Calculated properties

With DFT (r2SCAN), we obtain for PdSO₄(001) in C2/c, No. 15 (outermost layer half a plane of Pd, subsurface O) a vertical relaxation of surface palladium (negative towards the centre of the slab) of -1.41 angstrom.
With PET-OMat-S (machine-learned potential), we obtain for Mn₂CoSi₃ in Cmmm, No. 65 (remark: not the ground state; without LO-TO splitting) a highest phonon wavenumber at q = 0 (without LO–TO splitting) of 448 cm⁻¹.
Calculations on V5RhGe2 in P-4m2 with DFT (r2SCAN) yield an imaginary dielectric function ε2 (interband only) at 3 eV of 17 and an imaginary dielectric function ε2 (interband only) at 5 eV of 8.9.
With DFT (r2SCAN), we obtain for Rb₄Au₃Cd in Pmm2, No. 25 a reflectivity at 450 nm of 32 %, a reflectivity at 550 nm of 31 %, a reflectivity at 633 nm of 27 % and a reflectivity at 650 nm of 27 %.
With DFT (r2SCAN), we obtain for NaHoS₂ in R3̄m, No. 166 (at 600 K) a median speed of the phonons responsible for heat conduction along the hardest heat-flow direction of 1.9 km s⁻¹ and a median lifetime of heat-carrying phonons along the direction of lowest thermal conductivity of 12 ps.
Calculations on Y₃Au₂Ag₃ in P6̄2m, No. 189 with RPA@r2SCAN yield an E_f of -0.5 eV/atom.
Calculations on Ba2SnSbO6 in Fm-3m with DFT (r2SCAN) yield an ε′(633 nm) of 0.32 and an ε2 at 633 nm of 0.66.
Calculations on Ga₂Sn in I4/mmm, No. 139 with DFT (r2SCAN) yield a gallium electric field gradient (Vzz) of -1.09 ×10²¹ V/m², a Ga quadrupolar asymmetry parameter ηQ of 0.00, a size of the Ga NMR quadrupolar coupling CQ of 4.52 MHz, a highest-frequency Ga NQR line of 2.26 MHz, a tin electric field gradient (Vzz) of -1.29 ×10²¹ V/m² and a Sn quadrupolar asymmetry parameter ηQ of 0.00.
Calculations on LiYUS₄ in Imma, No. 74 with r2SCAN+rVV10 yield a magnetization M of 0.3 μB per atom.
With DFT (r2SCAN), we obtain for tellurium replacing germanium at the interface between NiGe(001) and Ge(001) (1.03×10¹⁴ per cm²) (remark: the contact is strongly strained; the reference site may not be converged; an idealized interface; this method failed its lab check) a segregation energy from bulk Ge of -2.45 eV, an E(solute at interface) − E(solute in bulk NiGe) of -1.31 eV and an E(impurity in NiGe) − E(impurity in Ge) of -1.14 eV.
With DFT (r2SCAN), we obtain for TiNbMo₄ in Cmmm, No. 65 a titanium 3d density of states at the Fermi energy per eV per titanium atom of 0.64, a niobium 4d density of states at the Fermi energy per eV per niobium atom of 0.44 and a molybdenum 4d density of states at the Fermi energy per eV per molybdenum atom of 0.39.
Calculations on WCoPt₂(100) in I4/mmm, No. 139 (3.8 Å film) with DFT (r2SCAN) yield a DOS near EF (about ±0.2 eV) of 0.589 states/eV per atom, a spin polarization near EF of -9.20 % and a largest single-site spin moment (m_max) of 1.996 Bohr magnetons.
Calculations on TlBiTe₂ in R3m, No. 160 with r2SCAN+rVV10 yield a calculated energy band gap of 0.7 eV.
Calculations on K₂NbO₂F₃ in Pnma, No. 62 with DFT (r2SCAN) yield a splitting of the top two valence bands of 0.00 eV.
With r2SCAN+U, we obtain for Ti₃V₂W(PO₄)₆ in R3, No. 146 a minimum phosphorus–oxygen bond distance d_min of 1.50 angstrom, a minimum titanium–oxygen bond distance d_min of 1.87 angstrom, a minimum tungsten–oxygen bond distance d_min of 2.07 angstrom and a minimum vanadium–oxygen bond distance d_min of 2.16 angstrom.
With DFT (r2SCAN), we obtain for PrPd₂Si in Pnma, No. 62 an imaginary dielectric function ε2 (interband only) at 0.5 eV of 43, an imaginary dielectric function ε2 (interband only) at 0.75 eV of 35, an imaginary dielectric function ε2 (interband only) at 1 eV of 33, an imaginary dielectric function ε2 (interband only) at 1.25 eV of 26, an imaginary dielectric function ε2 (interband only) at 1.5 eV of 28 and an imaginary dielectric function ε2 (interband only) at 2 eV of 20.
Calculations on MgBeSi₂P₄ in I4̄, No. 82 with r2SCAN+rVV10 yield a mass density of 2.37 g/cc, an energy relative to competing phases of 54 meV atom⁻¹ and an E_coh of 4.12 eV/atom.
With DFT (PBEsol), we obtain for the (10-10) surface of Mg3Y3IrPt2 in P-62m (18.9 Å film) a DOS near EF (about ±0.2 eV) of 0.692 states/eV per atom.
Calculations on RbUF₆ in R3̄, No. 148 with DFT (PBEsol) yield a magnetization M of 0.1 μB per atom.
With r2SCAN+rVV10 and r2SCAN, we obtain for matlockite-type PbIF an αe of 2.51, an electron polaron binding energy of 55 meV, a polaron-renormalized electron effective mass of 0.62 mₑ, a hole polaron coupling constant (Froehlich alpha) of 3.67, a binding energy E_pol of a hole polaron of 82 meV and a hole polaron effective mass of 1.9 mₑ.
With DFT (r2SCAN), we obtain for Zr₂TaB₆ in P6/mmm, No. 191 a distance between nearest boron atoms of 1.79 angstrom, a minimum tantalum–boron bond distance d_min of 2.49 angstrom and a minimum zirconium–boron bond distance d_min of 2.51 angstrom.
Calculations on Ti₂Mn₂Ir₂ZnAl in P4̄m2, No. 115 with DFT (r2SCAN) yield an avg. Bader vol. (Ti) of 9.6 Å3, an avg. Bader vol. (Mn) of 12.8 Å3, an avg. Bader vol. (Ir) of 25.4 Å3, an avg. Bader vol. (Zn) of 12.4 Å3 and an avg. Bader vol. (Al) of 6.7 Å3.
Calculations on Nb3Fe8Al in R3m with DFT (r2SCAN) yield a niobium 4d density of states at the Fermi energy per eV per niobium atom of 1.23, an iron 3d density of states at the Fermi energy per eV per iron atom of 0.53 and an aluminum 3p density of states at the Fermi energy per eV per aluminum atom of 0.25.
With DFT (r2SCAN), we obtain for Cd₃Mg₂STe₄ in R3m, No. 160 a minimum optical phonon frequency ω_min at the Γ point (imaginary modes negative) of 23.08 cm⁻¹.
Calculations on TiFe4Si2 in P42/mnm with DFT (r2SCAN) yield an avg. Bader vol. (Ti) of 10.8 Å3, an avg. Bader vol. (Fe) of 11.7 Å3 and an avg. Bader vol. (Si) of 15.6 Å3.
With r2SCAN+rVV10, we obtain for ZnV₂O₂F₈ in P1̄, No. 2 an exfoliation energy (E_exf) of 11.3 meV Å⁻², an exfoliation energy per atom of 23 meV atom⁻¹, a monolayer E_vac − E_VBM of 10.00 eV and a monolayer electron affinity χ of 6.42 eV.
In experiments on La2S3 (Pnma), the volume is 25.78 Å³/atom (diffraction). Calculations on α-La₂S₃ with DFT (r2SCAN) yield an average volume per atom of 25 Å3/atom.
Calculations on BaRh₂GaSn in I4mm, No. 107 with DFT (r2SCAN) yield a Ba 5p PDOS per atom integrated over occupied states of 5.9, an EF-referenced center of mass of the occupied Ba 5p partial DOS of -13.47 eV, a Rh 4d PDOS per atom integrated over occupied states of 8.5, an EF-referenced center of mass of the occupied Rh 4d partial DOS of -2.29 eV, a Ga 4s PDOS per atom integrated over occupied states of 1.3 and an EF-referenced center of mass of the occupied Ga 4s partial DOS of -6.36 eV.
Calculations on BeO₂ in Pa3̄, No. 205 with DFT-LDA yield an average volume per atom of 6 Å3/atom.
With DFT-LDA, we obtain for a sheet of Mn₂Ga₂Se₅ in P3̄m1, No. 164 (2 layers) (remark: not the ground state) a work function Φ of 4.1 eV.
Calculations on CuHgPuO₅ in C2/c, No. 15 with DFT (r2SCAN) yield a magnetization M of 0.1 μB per atom.
With r2SCAN with HSE06 band edges, we obtain for a V_Mg center in MgGeN₂ in I4̄2d, No. 122 (in equilibrium with the phases into which the crystal would decompose) (remark: further charges may be stable) a formation energy in the -2 charge state with the Fermi level at the valence band maximum of 9.45 eV.